Reported measurements

According to lab measurements, Be2SiO4 (R-3, R-3, hexagonal axes, 126 atoms per cell) has a volume of the unit cell of 1101 Å³. According to lab measurements, Pu (δ, Fm-3m, 4 atoms per cell, high-temperature phase) has a volume of the unit cell of 99.71 Å³. In the laboratory, H7C4N5O2 (P21/c, Z = 4, 153 K, diffraction) shows a volume of the unit cell of 665.9 Å³. In the laboratory, Y3Cu2Al7 (R-3m, hexagonal axes, Z = 3, polycrystal, powder XRD) shows a volume of the unit cell of 663.4 Å³. According to lab measurements, SrTl (B2, Pm-3m, Z = 1) has a volume of the unit cell of 64.96 Å³. According to lab measurements, Co2Ta (α, MgZn2 type, P63/mmc, Z = 4, X-ray diffraction) has a volume of the unit cell of 156 Å³. According to lab measurements, H7C4NO (Pbca, 104 atoms per cell, 120 K, diffraction) has a volume of the unit cell of 943.8 Å³. According to lab measurements, LaPt5 (P6/mmm, 6 atoms per cell, quoted from Pearson's handbooks) has a volume of the unit cell of 110.2 Å³.